PtH14C10O4 (P-1)
functional: r²SCAN+SOC
spin-splitting energy ΔE (VB): 0.00 meV
linear-in-k valence-band spin-splitting parameter: 0.00 eV Å
conduction-band spin splitting: 0.00 meV
spin-splitting parameter α of the conduction band: 0.00 eV Å

ScCo2GeC (Cmcm)
functional: r2SCAN
unscreened Drude ħω_p: 3.08 eV
minimum Drude plasma frequency over polarization directions: 2.70 eV
lowest plasmon frequency: 8.78 eV
opaque-surface solar absorptance α_sol: 49 %
luminous transmittance of a 10 nm thick film: 25 %
width of the hyperbolic region: 0.00 eV

Sr2AuZn (P21/m)
functional: r2SCAN
Fermi-level DOS including spin-orbit effects: 0.58 per eV per atom

K3AuS2 (R-3c)
functional: r²SCAN+rVV10
EFG Vzz (K): 1.23 ×10²¹ V/m²
η of the EFG at K: 0.75
modulus of the potassium nuclear quadrupole coupling e²Qq/h: 1.79 MHz
highest pure quadrupole resonance frequency of potassium: 0.976 MHz
EFG Vzz (S): 10.3 ×10²¹ V/m²
η of the EFG at S: 0.00

Hf14ZrReO32 (P1), (001) facet
functional: r2SCAN
surface formation energy: 1.5 J/m²

monoclinic NaNiO2
functional: r2SCAN
spin moment per Ni atom: 0.84 μ_B
observed: ordered moment 1 μB (monoclinic Jahn-Teller distorted layered structure, powder, for Ni, neutron diffraction)

KTl2BS3 (P21/m)
functional: r²SCAN+rVV10
effective hole mass 12° away from the [10−1] direction: 0.36 m_0
b-axis hole mass mh,b: 0.66 m_0
effective hole mass 23° away from the [101] direction: 4.5 m_0

Cs2Se2S (Pmn21), (110) facet
functional: r2SCAN
surface formation energy: 0.2 J/m²

BaPdO2 (Pnma)
functional: an optimally tuned hybrid with spin-orbit coupling
calculated bandgap energy: 3.9 eV

C6H10O6 (C2)
functional: r²SCAN+rVV10
density of states effective mass for electrons: 14 m_0
effective density of states for electrons at room temperature: 1.3e+21 cm⁻³
energy of the next conduction band above the lowest one: 0.60 eV
effective mass (holes): 4.4 m_0
DOS effective mass m*_DOS (holes): 10 m_0
effective valence band density of states (300 K): 7.9e+20 cm⁻³

Zr2RhIr (Cmcm)
functional: r2SCAN
reflectance trough wavelength: 390 nm
dip reflectivity R_dip: 45 %

1T-HfTe2 (P-3m1), +2.4% shear strain between [11-20] and [0001]
functional: SCAN+rVV10
near-Fermi-level density of states (DOS, window half-width ≈ 0.2 eV): 0.201 states/eV per atom
mean carrier speed at the Fermi energy: 3.902 10⁵ m/s

Ca5Sn2As6 (Pbam), substitutional Al impurity at the Sn site, in the growth that favours it most
functional: r²SCAN+rVV10 with HSE06 band edges
defect formation energy with EF halfway between the VBM and CBM: -0.09 eV

YHfCo2Zn (Imm2)
functional: r2SCAN
magnetic moment: 0.0 μB per atom

α-FeSi2 on AlP (001)
functional: r²SCAN with HSE06 band edges
remark: this method failed a lab check: a barrier's change between two contacts on one III–V crystal; this method failed a lab check: a barrier's change between two nitrides or other such compounds on Si or Ge
n-type SBH: 0.731 eV
p-type SBH: 1.53 eV

Sc4GeTe4 (C2/m)
functional: r²SCAN+SOC
remark: The undoped crystal's own electrons and holes change the coefficient by 10 μV/K or more up to 10²⁰ per cm³ at 300 K, up to 10²⁰ at 600 K and up to 10²⁰ at 900 K, and the second set's often at heavier doping and lower temperature too. Those values, of which some even have their sign reversed, hang on the overlap, and on giving electrons and holes the same relaxation time. r2SCAN can close a real gap. HSE06 gives these bands no gap
undoped electrical conductivity normalised by relaxation time τ (third principal axis, 300 K): 36 ×10¹⁸ per Ω m s
undoped electrical conductivity normalised by relaxation time τ (third principal axis, 600 K): 37 ×10¹⁸ per Ω m s
undoped electrical conductivity normalised by relaxation time τ (third principal axis, 900 K): 39 ×10¹⁸ per Ω m s

ScMnB4 (P6/mmm)
functional: r2SCAN
scandium 3d occupation number per atom: 1.9
occupied Sc 3d band center relative to the Fermi level: -2.86 eV
manganese 3d occupation number per atom: 5.6
occupied Mn 3d band center relative to the Fermi level: -2.93 eV
boron 2p occupation number per atom: 2.6
occupied B 2p band center relative to the Fermi level: -4.78 eV

ZnSiSb2 (I-42d), C on Sb's site, in the growth that favours it most
functional: r²SCAN+rVV10 with HSE06 band edges
defect formation energy with EF halfway between the VBM and CBM: 2.21 eV

MgMnSc2O6 (R-3)
functional: HSE06
calculated bandgap energy: 4.0 eV

Cs5AmO6 (C2/m)
functional: r2SCAN
fully spin-polarised energy range at the top of the valence band: 0.93 eV
opposite-spin conduction band edge above the CBM: 0.97 eV

wurtz-stannite Cu2ZnSiS4, electrons as charge carriers
functional: HSE06+SOC
maximum power factor per unit relaxation time (PF/τ) for Seebeck magnitudes ≥ 100 μV/K at room temperature: 2.1 ×10¹⁰ W/(m K² s)
maximum power factor per unit relaxation time (PF/τ) for Seebeck magnitudes ≥ 100 μV/K at 600 K: 29 ×10¹⁰ W/(m K² s)

Ca2MgGa6 (P-3m1)
functional: r2SCAN
PDOS(EF) of calcium 3d orbitals per eV per atom of Ca: 0.32
PDOS(EF) of gallium 4s orbitals per eV per atom of Ga: 0.047
PDOS(EF) of gallium 4p orbitals per eV per atom of Ga: 0.30

MoN2 (P-6m2), electrons
functional: r²SCAN+SOC
remark: The undoped crystal's own electrons and holes change the coefficient by 10 μV/K or more up to 10¹⁸ per cm³ at 900 K, and the second set's often at heavier doping and lower temperature too. Those values hang on the gap, and on giving electrons and holes the same relaxation time. r2SCAN usually makes a gap too narrow. HSE06 gives these bands a gap of 1.17 eV
Seebeck coefficient at 600 K and a carrier concentration of 1e+18 cm⁻³: -674 μV/K
Seebeck coefficient at 600 K and a carrier concentration of 1e+19 cm⁻³: -477 μV/K
Seebeck coefficient at 600 K and a carrier concentration of 1e+20 cm⁻³: -291 μV/K
Seebeck coefficient at 600 K and a carrier concentration of 1e+21 cm⁻³: -154 μV/K

La2Y2Pt3 (I213)
functional: r2SCAN
La–Pt nearest-neighbor distance: 2.85 Å
Y–Pt nearest-neighbor distance: 2.92 Å

Sc2Fe3Si5 (Ibam)
functional: r2SCAN
magnetic moment: 0.0 μB per atom

Fm-3m Li2S(110) on C2/m Al2O3(100)
functional: r²SCAN+rVV10 with HSE06 band edges
VBO (Li2S − Al2O3): 2.00 eV
CBO (Li2S − Al2O3): -0.315 eV

Bi12AlO20 (I23)
functional: r2SCAN
V/N: 16 Å³/atom

HfGeTe3 (Pnma)
functional: r²SCAN+rVV10
⟨q_Bader⟩(Hf): 1.83 e
⟨q_Bader⟩(Ge): 0.43 e
⟨q_Bader⟩(Te): -0.75 e

TaVO4 (P2/c), (001) facet, top layer 2 O, then TaV, from the bulk band edges
functional: r²SCAN+U
surface EA: 4.4 eV

Zr2Ta2Mn3 (I4/mmm)
functional: r2SCAN
formation energy from the elements: 0.0 eV/atom

SrAl2Te2Se2 (Cccm), (011) facet
functional: r²SCAN+rVV10
surface formation energy: 0.3 J/m²

Sc3AgS (Pnma), (103) facet
functional: r2SCAN
WF: 3.5 eV